| Formula | Space group | System | expt. | Functional | Remark | Result |
|---|---|---|---|---|---|---|
| Ca2N2I | C2/c | - | - | r2SCAN meta-GGA | - | me* 1.20 mₑ |
| Lu2CoGe6 (lutetium cobalt germanide) | Amm2 | - | - | r2SCAN meta-GGA | - | density 8.50 g cm⁻³; E_hull (compound itself excluded from the hull) 52 meV per atom; cohesive energy Ec 4.48 eV per atom; electronic DOS g(EF) 0.39 per eV per atom |
| KBePO4 | Pna21 | Cl on O's site, site 4a at 0.25 0.04 0.23 | - | r2SCAN with HSE06 band edges | further charges may be stable | zero-phonon line for hole capture in charge state -1 4.49 eV; Franck–Condon relaxation energy on hole trapping by the -1 charge state 1.88 eV; average phonon energy ⟨ħω⟩ for hole trapping at a defect of charge -1 74 meV; lower bound on the Huang–Rhys factor S for hole capture in charge state -1 25.2; classical NMP hole-capture barrier (initial charge state -1) 0.91 eV; emission peak energy for radiative hole capture in charge state -1 2.61 eV |
| V-Ir compound VIr7 | Fm-3m | - | - | DFT (PBEsol) | without LO-TO splitting | maximum zone-center phonon frequency (no LO-TO splitting) 211 1/cm |
| Ni7Pt4Ge (nickel platinum germanide) | Cm | - | - | r2SCAN meta-GGA | - | volume magnetization μ0M 0.44 T; spin polarization at EF -52 % |
| RbTbZnTe3 (rubidium terbium zinc telluride) | Cmcm | - | - | r2SCAN+rVV10 | - | bulk modulus 24 GPa |
| Ta-Pd compound Ta2Pd | I4/mcm | - | - | DFT (PBEsol) | - | lowest optical-branch frequency at the BZ center (negative for an imaginary mode) 62.68 1/cm; ρph(300 K) in the ab plane 98.81 μΩ-cm; phonon-induced electrical resistivity in the c direction at 300 K 52.04 μΩ-cm; electron-phonon coupling strength λ 0.828; electronic MFP λe (T = 300 K) 1.799 nm |
| Sc2Zr2O7 (scandium zirconium oxide) | Fd-3m | - | - | SevenNet-l3i5 (machine-learned potential) | without LO-TO splitting | maximum zone-center phonon frequency (no LO-TO splitting) 763 1/cm |
| yttrium nickel manganite | P2_1/c | - | - | r2SCAN+U | - | single-crystal elastic constant C44 117 GPa; single-crystal elastic constant C55 88.1 GPa; single-crystal elastic constant C66 98.7 GPa; single-crystal elastic constant C15 -0.3 GPa; single-crystal elastic constant C25 -6.5 GPa; single-crystal elastic constant C35 11.7 GPa |
| Ca3AgO (calcium silver oxide) | Pm-3m | - | - | r2SCAN meta-GGA | - | formation energy -1.35 eV per atom |
| HfSiF8 | P4_2/m | - | - | r2SCAN+rVV10 | - | density 4.05 g cm⁻³; E_hull (compound itself excluded from the hull) 73 meV per atom; cohesive energy Ec 5.55 eV per atom |
| K4Na2FeH3F12 | P2 | - | - | r2SCAN+U | - | computed Eg^dir 4.85 eV |
| Sr2CuPdO5 (strontium copper palladium oxide) | Cmc2_1 | - | - | r2SCAN+U | - | net spin moment 0.00 Bohr magnetons per atom |
| RbMgMoCl6 | P312 | - | - | HSE06 hybrid DFT | - | computed band gap 3.73 eV |
| Sc-Zr-Ir compound ScZr3Ir2 | Pmc2_1 | - | - | r2SCAN meta-GGA | - | scandium electric field gradient (Vzz) -1.44 ×10²¹ V/m²; EFG asymmetry (Sc) 0.35; magnitude of CQ(Sc) 7.66 MHz; highest ν_NQR(Sc) 1.62 MHz |
| SrSc3As3 (strontium scandium arsenide) | Cmcm | - | - | r2SCAN meta-GGA | the magnetic order is undecided | maximum atomic magnetic moment μ_max 0.28 Bohr magnetons; volume magnetization μ0M 0.10 T; spin polarization ratio at the Fermi energy (absolute value) 26 %; energy gain of the FM state over the most stable alternative spin configuration 0.0 meV per magnetic atom |
| Sr6CdZrB6O18 | R-3 | - | - | r2SCAN meta-GGA | - | distance to the convex hull 0.0 meV per atom; cohesive energy Ec 6.30 eV per atom; density 4.45 g cm⁻³ |
| amorphous germanium-arsenic-tellurium-sulfur (7 at.% Ge, 7 at.% As, 63 at.% Te and 23 at.% S) | - | - | - | r2SCAN+rVV10 | a learned potential made the glass; the alloy has partly unmixed | harmonic vibrational heat capacity per unit mass at 100 K 0.188 kJ/(kg K); harmonic vibrational heat capacity per unit mass at 150 K 0.215 kJ/(kg K); harmonic vibrational heat capacity per unit mass at 200 K 0.229 kJ/(kg K); harmonic vibrational heat capacity per unit mass at 250 K 0.237 kJ/(kg K); harmonic vibrational heat capacity per unit mass at 300 K 0.242 kJ/(kg K); harmonic vibrational heat capacity per unit mass at 400 K 0.247 kJ/(kg K) |
| Pt3Sn(111) on ZrO2(110) (polar orthorhombic hafnia structure) | - | - | - | r2SCAN+rVV10 | this method failed a lab check: a work of adhesion's change between two substrates | interfacial cleavage energy 1.50 J/m²; Wad (capped at 2γ_metal) 1.50 J/m²; wetting angle θ 97 ° |
| half-Heusler MgCuSb | F-43m | - | - | HSE06 with spin–orbit coupling | - | thermopower S (undoped, T = 300 K) -1 uV/K; thermopower S (undoped, T = 600 K) -1 uV/K; thermopower S (undoped, T = 900 K) -1 uV/K |
| Sc5GeS4 | I4/m | - | - | r2SCAN meta-GGA | - | superconducting energy gap 0.068 meV; London length λL 49 nm; ξ 1400 nm; electronic specific heat coefficient γ including electron-phonon enhancement 14 mJ/(K² mol of formula units); N_↑(EF) + N_↓(EF) 0.43 per eV per atom; plasma frequency 4.8 eV |
| Fr3RbHg2F9 (francium rubidium mercury fluoride) | P-3m1 | - | - | r2SCAN meta-GGA | - | Curie point Tc 114 K; mean-field critical temperature 283 K; Curie-Weiss temperature θCW 251 K |
| NaCl-type lutetium monosulfide | - | - | a = 5.348 Å (diffraction) | r2SCAN meta-GGA | - | a-axis length 5.360 Å; density 8.928 g cm⁻³; average nearest-neighbor distance ⟨dNN⟩ 2.680 Å; average distance between S and its 6 nearest neighbours 2.680 Å |
| YSmNBr3 | C2/m | - | - | HSE06 hybrid DFT | 4f levels left out | computed band gap 2.78 eV |
| MoWTi4Al6 | Cm | - | - | MS-PBEl | - | computed band gap 0.00 eV |
| terbium chromate(V) | I4_122 | - | - | r2SCAN+U | - | net moment of the non-4f electrons 1 μB per formula unit; magnetization μ₀M without 4f moments 0.15 T |
| Bi2MgO6 | P42/mnm | - | - | r2SCAN meta-GGA | - | bulk modulus 142 GPa |
| Mg2Ir2Zn | Immm | - | - | r2SCAN meta-GGA | - | first-neighbor distance r(Ir–Ir) 2.47 Å; closest Ir–Zn contact distance 2.50 Å; closest Mg–Ir contact distance 2.75 Å |
| NaLi2AsBr6 | R-3 | - | - | DFT-LDA | doubtful | me* 0.97 mₑ |
| Ba2GeSb2 | C2/m | - | - | r2SCAN+rVV10 | - | germanium electric field gradient (Vzz) -7.41 ×10²¹ V/m²; EFG asymmetry (Ge) 0.01; magnitude of CQ(Ge) 35.1 MHz; highest ν_NQR(Ge) 5.85 MHz |
| CuCrSi2Te6 | R3 | - | - | optPBE-vdW | doubtful: it includes the strain energy of another functional's geometry | energy relative to the composition-weighted average of CrSiTe3 and CuSiTe3 in their R-3 forms 11.56 meV per atom |
| SrNiAgGe (strontium nickel silver germanide) | P4/nmm | - | - | r2SCAN meta-GGA | - | lightness in the CIE L*a*b* color space 78; redness (a*) 1; CIELAB b* 12; CIE 1976 a,b chroma 12 |